First-principles data

c-N₄Zr₃ in I4̄3d, V(Zr) center, Δμ from equilibrium with the host's decomposition products / r2SCAN with HSE06 band edges (remark: further charges may be stable) / defect formation energy at mid-gap: 3.44 eV
tetragonal Fe₄W in I4/m / DFT (PBEsol) (remark: doubtful) / density of states within about 0.2 eV of the Fermi energy: 1.461 states/eV per atom / GH: 134.7 GPa / modulus of elasticity (Hill average): 353.3 GPa / second-order elastic constant C11: 468.5 GPa / second-order elastic constant C12: 209.2 GPa / second-order elastic constant C13: 260.9 GPa
triclinic Cr₄O₂₄P₆Zn₃ in P1̄ / r2SCAN+U / me*[100]: 2.0 m_0 / effective electron mass at 13° to the [111] direction: 17 m_0
orthorhombic Ba₃Dy₂P₄S₁₆ in Pbcn / r2SCAN+rVV10 / lattice constant a: 19.095 Å / b lattice parameter: 10.243 Å / cell parameter along the c axis: 12.597 Å; vs observed: a = 19.112, b = 10.265, c = 12.602 Å (293 K, diffraction, on the paper's own axes)
monoclinic RbGd(SO₄)₂·H₂O in P2₁/c / r2SCAN shifted to the HSE06 gap / direct-transition absorption onset at α = 1 × 10⁴ cm⁻¹: 7.41 eV / computed optical absorption onset relative to Eg: 0.02 eV / direct-transition absorption onset at α = 10 × 10⁴ cm⁻¹: 9.76 eV / optical absorption coefficient for vertical transitions at a wavelength of 589 nm: 0.00 per μm / maximum theoretical PV efficiency for a 0.5-micrometer-thick absorber (direct absorption only): 0.0 %
cubic Fe₂OTi₄ in Fd3̄m / DFT (r2SCAN) / titanium 3d density of states at the Fermi energy per eV per titanium atom: 0.40 / iron 3d density of states at the Fermi energy per eV per iron atom: 0.39 / oxygen 2p density of states at the Fermi energy per eV per oxygen atom: 0.015
orthorhombic Cu₂NiO₇Sr₂Y in Ima2 / DFT (r2SCAN) / ⟨μ_spin(Cu)⟩ including induced moments: 0.67 Bohr magnetons / ⟨μ_spin(Ni)⟩ including induced moments: 2.7 Bohr magnetons
orthorhombic Fr₂InNaSb₂ in Ibam / r2SCAN+rVV10 / antimony 5p band centre (filled states only, valence band top at zero): -1.28 eV
tetragonal PtTa in P4/nmm / EAM (force field) (remark: doubtful: it relaxed to a cell whose proportions differ from the given one's by over 8%) / lowest q = 0 optical phonon frequency ν_opt (minus sign if imaginary): 91.35 cm⁻¹
Y2GeCl8 in C2/m / r2SCAN+rVV10 / average volume per atom: 25 Å³ per atom
trigonal Ge₅SiSn₆ in P3m1 / DFT (r2SCAN) / lattice constant a: 4.301 Å / cell parameter along the c axis: 21.44 Å / ρ_calc: 5.336 g/cc / mean distance to the closest neighbouring atom: 2.614 Å / shortest Ge–X distance (X in the first shell): 2.495 Å / longest Ge bond length in the first coordination shell: 2.660 Å
NiV2Se6 in C2/m, on the lattice of NiNb2Se6 / r2SCAN+rVV10 / density of states within about 0.2 eV of the Fermi energy: 0.239 states/eV per atom